Computed values

As measured, CaZn2Ge2 (I4/mmm) has a volume of 19.23 Å³/atom (diffraction). r2SCAN gives the calcium zinc germanide CaZn₂Ge₂ (C2/m) a volume of 19.1 Å³ per atom.
PET-MAD-S 1.6+D3(BJ) (machine-learned potential) gives W₄S₃Se₅ (Pm) (biaxially strained by -1.6% in the (001) plane) a volume of 19.2 Å³ per atom.